First-principles data

DFT (r2SCAN) predicts that a (010)-oriented surface of Au4Sr3Si4 in Immm (Au4Sr3Si4-terminated, with Au4Sr3Si4 beneath) has a specific surface energy of 0.98 J m⁻².
hybrid DFT (HSE06) gives a (100)-oriented slab of SnNi2LaP (slab thickness of about 11 Å, indexed in the ordered cell, La atoms nearest the surface replaced with Y) a theoretical energy band gap of 0.00 eV.
DD-RSH-CAM predicts that Sr5BaSSe3Te2 in Cm (-1.6% uniaxial strain parallel to [100]) has a theoretical energy band gap of 3.25 eV.
DFT (r2SCAN) predicts that MnCoNiTl in F-43m (on the lattice of MnCoNiSn) has a softest optical mode frequency at q = 0 (negative if unstable) of 176.2 1/cm.
r2SCAN+U predicts that AgCu4As3O12 in C2/c has a magnetic moment of 0.00 μB/atom.
DFT (r2SCAN) predicts that Ga8C in P21/m has a magnetic moment of 0.00 μB/atom.
r2SCAN+rVV10 predicts that Au3Sb2F18 in P21/c has a F 2p orbital occupancy per atom of 5.6 and a F 2p-band center vs. VBM (occupied states) of -3.38 eV.
WC predicts that Zn2MgO3 in P-3m1 has a theoretical minimum direct band gap of 1.953 eV. Measurements on Zn2MgO3 (alloy, P63mc) find a band gap of 3.99 eV (film, optical transmission).
r2SCAN+rVV10 predicts that Rb2BaInAs2 in Pmc21 has an In 5p orbital occupancy per atom of 2.0, an As 4s orbital occupancy per atom of 1.7, a barycentre of the filled part of the As 4s band referenced to the Fermi energy of -10.21 eV, an As 4p orbital occupancy per atom of 4.4 and a barycentre of the filled part of the As 4p band referenced to the Fermi energy of -1.99 eV.
r2SCAN+U gives Na2MnCO7S in P2_1/m a formation energy of -1.91 eV/atom.
DFT (r2SCAN) gives Sc3BBi in Cmmm a magnetic moment of 0.12 μB/atom.
PBEsol+DMFT gives SnFe4Y2Si3 in Amm2 a largest screened d-shell local moment in the paramagnetic phase of 1.218 μ_B, a largest instantaneous d-shell magnetic moment of 2.084 μ_B and a quasiparticle mass renormalization of 2.469.
HSE06+D3(BJ) predicts that C10H24As2O4 in C2/m (remark: doubtful: it includes the strain energy of another functional's geometry) has a formation energy of -0.26 eV/atom.
DFT (r2SCAN) predicts that Al3KCs2F12 in R-3m has a m_e* of 0.50 m0.
r2SCAN+DMFT at 600 K predicts that TiSc2N3 in P-3m1 (double counting: following, bands: r2scan, kelvin: 600) has a magnetic-ion character at the poorer band edge in DMFT, set to 0 if gapless or if a wide band determines the gap of 0.00 %.
r2SCAN+rVV10 gives La2Sc2CBi2 in I4/mmm (remark: metallic, and in good metals electrons carry most of the heat) a ratio of bulk modulus to shear modulus of 1.74, a longitudinal sound velocity of 4.14 km s⁻¹, a transverse sound velocity of 2.36 km s⁻¹, a Debye-averaged speed of sound of 2.62 km s⁻¹, a Θ_D of 265 K and a minimum lattice thermal conductivity κ_min of 0.57 W/(m K).